Calculated properties

Task: estimate the r2SCAN+rVV10 result for the (010) surface of In3PS3 in Pmn21 (ending in InS over S, InS and InP).
Answer: outer atoms move out from slab middle (In) -0.20 Å and outer atoms move out from slab middle (S) 0.71 Å

Q: What does r2SCAN give for MnIr3 in Pm-3m (remark: without LO-TO splitting)?
A: The highest zone-center phonon frequency is 209 cm-1.

Task: estimate the r2SCAN+rVV10 result for TlEuBr3 in Cmcm.
Answer: mean Bader charge (Tl) 0.70 e, mean Bader charge (Eu) 1.53 e and mean Bader charge (Br) -0.74 e

Q: What does HSE06 + spin-orbit coupling give for electrons in BaMgF4 in Cmcm?
A: The Seebeck coefficient at 600 K (doping 1e+18 per cm³) is -495 μV/K, the Seebeck coefficient at 600 K (doping 1e+19 per cm³) is -300 μV/K and the Seebeck coefficient at 600 K (doping 1e+20 per cm³) is -125 μV/K.

Q: What does r2SCAN give for ScAl5N6 in P-4m2 (+1.6% biaxial strain parallel to (110)) (remark: without LO-TO splitting)?
A: The highest zone-center phonon frequency is 850 cm-1.

Q: What does r2SCAN with HSE06 band edges give for interstitial Pd (Pd_i) in PdSO4 in C2/c?
A: The transition level above valence band (+1/0) is 1.84 eV, the transition level below conduction band (+1/0) is 1.31 eV, the transition level above valence band (0/-1) is 2.31 eV and the transition level below conduction band (0/-1) is 0.84 eV.

Q: What does spline MEAM (force field) give for Si in Ia-3?
A: The volume is 17.0 Å³/atom.
In the lab, it shows a volume of 18.26 Å³/atom (diffraction).

Q: What does r2SCAN give for LuCuO2 in R-3m?
A: The volume is 14.6 Å³/atom.